First-principles data

Within r2SCAN+rVV10 shifted to the HSE06 gap, Rb2PdBi2 [Cmcm] is found to have a refractive index at 589 nm (along a) of 2.76, a refractive index at 589 nm (along b) of 2.86 and a refractive index at 589 nm (along c) of 3.50.
TlAg2CeBr6 [R3] was studied in r2SCAN+U shifted to the HSE06 gap, where its refractive index at 589 nm (across c) equals 1.99 and its refractive index at 589 nm (along c) equals 1.98.
Within r2SCAN+rVV10 shifted to the HSE06 gap, ScHBrCl [P-6m2] is found to have a refractive index at 589 nm (across c) of 2.33 and a refractive index at 589 nm (along c) of 2.16.
Li2Ba2ThS5 [C2/m] was studied in r2SCAN+rVV10 shifted to the HSE06 gap, where its refractive index at 589 nm (at 28° from a) equals 2.27, its refractive index at 589 nm (along b) equals 2.37 and its refractive index at 589 nm (at 56° from c) equals 2.37.
La3CuCo2O9 [P-3c1] was studied in r2SCAN+U shifted to the HSE06 gap, where its refractive index at 589 nm (across c) equals 2.28 and its refractive index at 589 nm (along c) equals 3.50.
Within r2SCAN+rVV10 shifted to the HSE06 gap, Cs4AgI3 [Cmmm] is found to have a refractive index at 589 nm (along a) of 1.97, a refractive index at 589 nm (along b) of 1.96 and a refractive index at 589 nm (along c) of 2.03.
RaPuBr6 [R-3] was studied in r2SCAN+rVV10 shifted to the HSE06 gap, where its refractive index at 589 nm (across c) equals 2.10 and its refractive index at 589 nm (along c) equals 2.26.
Ba3Sr2CaTe6 [C2/m] was studied in r2SCAN+rVV10 shifted to the HSE06 gap, where its refractive index at 589 nm (along b) equals 2.55, its refractive index at 589 nm (at 49° from a) equals 2.55 and its refractive index at 589 nm (at 36° from c) equals 2.56.
C32H22CuF2N6S4 [C2/m] was studied in r2SCAN+rVV10 shifted to the HSE06 gap, where its refractive index at 589 nm (at 32° from a) equals 1.66, its refractive index at 589 nm (at 15° from c) equals 2.06 and its refractive index at 589 nm (along b) equals 2.16.
C16H22CdN4O8 [P-1] was studied in r2SCAN+rVV10 shifted to the HSE06 gap, where its refractive index at 589 nm (at 9° from a) equals 1.60, its refractive index at 589 nm (nearly perpendicular to the ab plane) equals 1.73 and its refractive index at 589 nm (at 23° from b) equals 2.15.
CaMg2Se3 [Immm] was studied in r2SCAN shifted to the HSE06 gap, where its refractive index at 589 nm (along a) equals 2.51, its refractive index at 589 nm (along b) equals 2.52 and its refractive index at 589 nm (along c) equals 2.52.
Within r2SCAN+rVV10 shifted to the HSE06 gap, Ba4Sb2O [P21/m] is found to have a refractive index at 589 nm (at 19° from c) of 3.51, a refractive index at 589 nm (along b) of 3.61 and a refractive index at 589 nm (at 40° from a) of 3.97.
Ca2[B3O3(OH)6](OH)·3H2O [P-1] was studied in r2SCAN shifted to the HSE06 gap, where its refractive index at 589 nm (nearly perpendicular to the ac plane) equals 1.56, its refractive index at 589 nm (at 35° from a) equals 1.57 and its refractive index at 589 nm (at 13° from c) equals 1.58.
Rb2BaP4O12 [I-4] was studied in r2SCAN shifted to the HSE06 gap, where its refractive index at 589 nm (across c) equals 1.55 and its refractive index at 589 nm (along c) equals 1.56.
Ca2FeWO6 [P1] was studied in r2SCAN+U shifted to the HSE06 gap, where its refractive index at 589 nm (at 43° from b) equals 2.29, its refractive index at 589 nm (at 43° from a) equals 2.39 and its refractive index at 589 nm (nearly perpendicular to the ac plane) equals 2.49.
Within r2SCAN shifted to the HSE06 gap, TlAl(BO3)2 [R-3] is found to have a refractive index at 589 nm (across c) of 1.97 and a refractive index at 589 nm (along c) of 1.87.
Within r2SCAN shifted to the HSE06 gap, ST12 Ge is found to have a refractive index at 589 nm (across c) of 6.73 and a refractive index at 589 nm (along c) of 5.95. Experimentally, Ge (diamond, Fd-3m) has a refractive index of 4 (298 K) and a refractive index of 4.02 (298 K).
Within r2SCAN shifted to the HSE06 gap, CaLuCuSe2S [Cmcm] is found to have a refractive index at 589 nm (along a) of 2.83, a refractive index at 589 nm (along b) of 2.79 and a refractive index at 589 nm (along c) of 2.78.
C10H20N2NiS4 [P21/c] was studied in r2SCAN+rVV10 shifted to the HSE06 gap, where its refractive index at 589 nm (at 37° from c) equals 1.70, its refractive index at 589 nm (along b) equals 1.89 and its refractive index at 589 nm (at 43° from a) equals 1.93.
CaPdO3 [Imma] was studied in r2SCAN shifted to the HSE06 gap, where its refractive index at 589 nm (along a) equals 4.33, its refractive index at 589 nm (along b) equals 4.35 and its refractive index at 589 nm (along c) equals 4.95.
Within r2SCAN shifted to the HSE06 gap, matlockite-type SrBrF [P4/nmm] is found to have a refractive index at 589 nm (across c) of 1.79 and a refractive index at 589 nm (along c) of 1.76. As measured, SrBrF (P4/nmm) has a refractive index of 1.728 (powder, at 589 nm, in the basal plane, grain immersion in white light) and a refractive index of 1.711 (powder, at 589 nm, along c, grain immersion in white light).
La3Ge6N11 [P4bm] was studied in r2SCAN shifted to the HSE06 gap, where its refractive index at 589 nm (across c) equals 2.36 and its refractive index at 589 nm (along c) equals 2.31.
Na4NdPu3S8 [R-3m] was studied in r2SCAN shifted to the HSE06 gap, where its refractive index at 589 nm (across c) equals 2.59 and its refractive index at 589 nm (along c) equals 2.19.
C2H16B9N [P21] was studied in r2SCAN+rVV10 shifted to the HSE06 gap, where its refractive index at 589 nm (at 26° from a) equals 1.72, its refractive index at 589 nm (along b) equals 1.81 and its refractive index at 589 nm (at 26° from c) equals 2.01.
CaCoGeO4 [Pnma] was studied in r2SCAN+U shifted to the HSE06 gap, where its refractive index at 589 nm (along a) equals 1.79, its refractive index at 589 nm (along b) equals 1.82 and its refractive index at 589 nm (along c) equals 1.86.
Fr3TiF6 [Immm] was studied in r2SCAN+U shifted to the HSE06 gap, where its refractive index at 589 nm (along a) equals 1.59, its refractive index at 589 nm (along b) equals 1.59 and its refractive index at 589 nm (along c) equals 1.58.
Na2YInBr6 [R3] was studied in r2SCAN+rVV10 shifted to the HSE06 gap, where its refractive index at 589 nm (across c) equals 1.96 and its refractive index at 589 nm (along c) equals 1.95.
KThO(AsO4) [C2/c] was studied in r2SCAN shifted to the HSE06 gap, where its refractive index at 589 nm (nearly perpendicular to the bc plane) equals 1.70, its refractive index at 589 nm (along b) equals 1.72 and its refractive index at 589 nm (at 5° from c) equals 1.77.
Within r2SCAN+rVV10 shifted to the HSE06 gap, InPTe4 [P-42c] is found to have a refractive index at 589 nm (across c) of 3.90 and a refractive index at 589 nm (along c) of 3.98.
C8H18Cl3FeN2O6 [C2] was studied in r2SCAN+U+rVV10 shifted to the HSE06 gap, where its refractive index at 589 nm (at 31° from c) equals 1.62, its refractive index at 589 nm (at 50° from a) equals 1.73 and its refractive index at 589 nm (along b) equals 1.78.
Within r2SCAN+rVV10 shifted to the HSE06 gap, C20H12Cd3N14S6 [P-1] is found to have a refractive index at 589 nm (at 25° from a) of 1.73, a refractive index at 589 nm (at 45° from b) of 1.83 and a refractive index at 589 nm (at 19° from c) of 2.25.
Within r2SCAN shifted to the HSE06 gap, PbGaO(BO3) [Pnma] is found to have a refractive index at 589 nm (along a) of 1.97, a refractive index at 589 nm (along b) of 2.10 and a refractive index at 589 nm (along c) of 2.05.